DFT results

- rock-salt HfC: DFT-PBEsol direction-averaged CLTE at room temperature 5.320 ppm/K, mode-averaged Grüneisen parameter at room temperature 1.596, Cp at room temperature 37.88 J/(mol K), S at 298.15 K 38.78 J/(mol K) [experiment: linear thermal expansion coefficient = 6.4 10⁻⁶/K (cubic, 298 to 1273 K), heat capacity = 36.2 J/(mol K) (ceramic), standard entropy = 39.5 J/(mol K) (cubic, 298 K)]
- cubic LiH [Fm-3m, no. 225], under 5 GPa: DFT (LDA) (remark: doubtful) direction-averaged CLTE at room temperature 16.43 ppm/K, mode-averaged Grüneisen parameter at room temperature 0.964, Cp at room temperature 23.88 J/(mol K), S at 298.15 K 14.648 J/(mol K) [experiment: LiH (Fm-3m) at ambient pressure: linear thermal expansion coefficient = 52.4 10⁻⁶/K (polycrystal, 300 to 755 K, mean, pressed rods, dilatometry), heat capacity = 6.68 cal/(mol K) (298 K), standard entropy = 20 J/(mol K) (298.15 K, evaluated compilation)]
- Hf2SiGeS2 [P-4m2]: PET-OMAD-S (machine-learned potential) direction-averaged CLTE at room temperature 8.377 ppm/K, mode-averaged Grüneisen parameter at room temperature 1.501, Cp at room temperature 137.04 J/(mol K), S at 298.15 K 168.12 J/(mol K)
- B2 ScCu [Pm-3m, no. 221]: DFT-PBEsol direction-averaged CLTE at room temperature 13.02 ppm/K, Cp at room temperature 49.54 J/(mol K), S at 298.15 K 74.86 J/(mol K)
- Au [Fm-3m]: DFT-PBEsol direction-averaged CLTE at room temperature 14.50 ppm/K, mode-averaged Grüneisen parameter at room temperature 3.180, Cp at room temperature 25.71 J/(mol K), S at 298.15 K 47.88 J/(mol K) [experiment: linear thermal expansion coefficient = 14 10⁻⁶/K (fcc, 298 K), Grüneisen parameter = 3.1 (close-packed), heat capacity = 25.2 J/(mol K) (293 K, pure), standard entropy = 11.4 cal/(mol K) (298 K, third-law calorimetry)]
- cubic Rh [Fm-3m, no. 225]: PET-OMAD-S (machine-learned potential) direction-averaged CLTE at room temperature 8.266 ppm/K, mode-averaged Grüneisen parameter at room temperature 2.366, Cp at room temperature 23.80 J/(mol K), S at 298.15 K 29.80 J/(mol K) [experiment: linear thermal expansion coefficient = 8.4 10⁻⁶/K (fcc, 298 K), Grüneisen parameter = 2.2 (fcc), heat capacity = 25.4 J/(mol K) (283 to 373 K, mean over the range), standard entropy = 31.5 J/(mol K) (298 K)]
- rock-salt NaF: PET-OMAD-S (machine-learned potential) direction-averaged CLTE at room temperature 34.96 ppm/K, mode-averaged Grüneisen parameter at room temperature 1.619, Cp at room temperature 47.70 J/(mol K), S at 298.15 K 52.38 J/(mol K) [experiment: linear thermal expansion coefficient = 36 10⁻⁶/K (293 K), Grüneisen parameter = 1.57 (expansion), heat capacity = 11 cal/(mol K) (298 K), standard entropy = 51.2 J/(mol K) (cubic, 298 K)]
- hexagonal NbAs [P-6m2, no. 187]: DFT-PBEsol direction-averaged CLTE at room temperature 6.227 ppm/K, mode-averaged Grüneisen parameter at room temperature 1.417, Cp at room temperature 46.34 J/(mol K), S at 298.15 K 54.50 J/(mol K) [experiment: NbAs (Weyl semimetal phase, I41md): heat capacity = 46.08 J/(mol K) (single crystal, 300 K, thermal relaxation calorimetry)]
- NaCl-type RbI: DFT (LDA) direction-averaged CLTE at room temperature 31.84 ppm/K, mode-averaged Grüneisen parameter at room temperature 1.542, Cp at room temperature 51.64 J/(mol K), S at 298.15 K 112.86 J/(mol K) [experiment: linear thermal expansion coefficient = 39.7 10⁻⁶/K (NaCl structure, 298 K, X-ray camera), Grüneisen parameter = 1.51 (300 K), heat capacity = 12.5 cal/(mol K) (298 K), standard entropy = 118.4 J/(mol K) (B1, 298.15 K)]
- rock-salt SrTe [Fm-3m]: PET-OMAD-S (machine-learned potential) direction-averaged CLTE at room temperature 14.23 ppm/K, mode-averaged Grüneisen parameter at room temperature 1.249, Cp at room temperature 49.72 J/(mol K), S at 298.15 K 92.26 J/(mol K)
- tetragonal ZnHgSe2 [P-4m2, no. 115]: PET-OMAD-S (machine-learned potential) direction-averaged CLTE at room temperature 5.495 ppm/K, mode-averaged Grüneisen parameter at room temperature 0.588, Cp at room temperature 96.28 J/(mol K), S at 298.15 K 172.40 J/(mol K)
- B2 GaRu: PET-OMAD-S (machine-learned potential) direction-averaged CLTE at room temperature 10.53 ppm/K, mode-averaged Grüneisen parameter at room temperature 2.227, Cp at room temperature 48.04 J/(mol K), S at 298.15 K 65.08 J/(mol K)